crystal  symmetry  system  method  mean atomic volume [Å3/atom]  experiment
Al2PAs  P3m1  +1.2% biaxial strain in the (0001) plane  LDA  22  -
rock-salt strontium selenide  Fm-3m, cubic  -  r2SCAN  31  volume 30.23 Å³/atom (diffraction)
Sr2SiSe4  P21, monoclinic  -  PBE  29  -
AcAgBi2  P4/nmm, tetragonal  -  r2SCAN+rVV10  30  -
LiOsPt2  P-6m2, hexagonal  -  r2SCAN  14  -
AgAu2  I4/mcm, tetragonal  -  PBEsol  18  -
RbGeI3  Pm-3m  -  r2SCAN+rVV10  40  volume 43.07 Å³/atom (diffraction)
Ca2Cu2I  P-6m2, hexagonal  -  r2SCAN+rVV10  25  -